DFT results

Compound; Symmetry; Case; Theory; Result; measured
3C-SiC; F4̄3m; -; RPBE; static dielectric constant κ 10.4; static permittivity 9.6 (3C, 298 K)
ordered Mg₀.₅Zn₀.₅Ag; P4/mmm; -; r2SCAN; volume 16.7 Å³ per atom; Mg0.5Zn0.5Ag (Fm-3m): volume 16.78 Å³/atom (diffraction)
TaWC; P3m1; fixed TaNbC cell; r2SCAN; "DOS within ~0.2 eV of EF 0.355 states/eV per atom; average Fermi velocity 6.627 10⁵ m/s; direction-averaged Drude plasma frequency 5.667 eV; Drude ħω_p (ab-plane component) 5.490 eV; ħω_p,c 6.003 eV; directionally averaged resistivity–mean free path product 11.06 10⁻¹⁶ Ω m²"; -
hexagonal close-packed Zn; -; -; PBEsol; electron-phonon resistivity at 300 K 5.6 μΩ-cm; resistivity 6 μΩ cm (hexagonal, 298 K)
Fe₂TiSb; Fm3̄m; -; PBE; computed energy gap 0.00 eV; -
Na₂C₂; I4₁/acd; -; r2SCAN; volume 17.7 Å³ per atom; volume 18.01 Å³/atom (diffraction)
MgGeO₃; R3̄c; -; MACE-MPA-0+D3(BJ) (machine-learned potential); compression modulus 114 GPa; MgGeO3 (R-3): bulk modulus 180 GPa (single crystal, high-pressure single-crystal X-ray diffraction)
CrB-type LaGa; Cmcm; -; PBEsol; "a-axis lattice constant 4.462 angstrom; b-axis length 11.39 angstrom; c-axis length 4.170 angstrom; ρ 6.537 g/cm3; average nearest-neighbor distance ⟨dNN⟩ 2.878 angstrom"; a = 4.493 Å (on the paper's own axes)